DFT results

r2SCAN+rVV10 predicts that BaSnBi in Immm has a mean Bader basin volume (Ba) of 31.1 Å³, a mean Bader basin volume (Sn) of 39.3 Å³ and a mean Bader basin volume (Bi) of 42.9 Å³.
r2SCAN+rVV10 predicts that GaSiAsSe in P3m1 has a rms displacement at 298 K (Ga, c) of 0.121 Å, a rms displacement at 298 K (Ga, perpendicular to c) of 0.100 Å, a rms displacement at 298 K (Si, c) of 0.119 Å, a rms displacement at 298 K (Si, perpendicular to c) of 0.091 Å, a rms displacement at 298 K (As, c) of 0.118 Å and a rms displacement at 298 K (As, perpendicular to c) of 0.091 Å.
LDA predicts that AgHS in Aem2 ((100)-plane biaxial strain: +1.5%) (remark: doubtful: it relaxed to a cell whose proportions differ from the given one's by over 8%) has a calculated band gap of 1.72 eV.
r²SCAN gives scheelite-type BaMoO4 in I41/a a bulk modulus of 63 GPa. Experimentally, it has a bulk modulus of 56 GPa (scheelite, high-pressure synchrotron powder X-ray diffraction).
r²SCAN predicts that monoclinic lanthanum disulfide has a rms displacement along one axis at 0 K (La) of 0.036 Å and a rms displacement along one axis at 0 K (S) of 0.053 Å.
r2SCAN+SOC gives Rb₂SrYbAs₂ in P4̄m2 a r2SCAN gap with the coupling of 0.00 eV.
r2SCAN+U gives FeOsO₄ in I4₁md a mean Bader basin volume (Fe) of 7.6 Å³, a mean Bader basin volume (Os) of 10.6 Å³ and a mean Bader basin volume (O) of 11.4 Å³.
GGA-PBEsol gives CaSb₂ (calcium diantimonide) in Cmcm (remark: doubtful) a density of states within about 0.2 eV of the Fermi level of 0.331 states/eV per atom.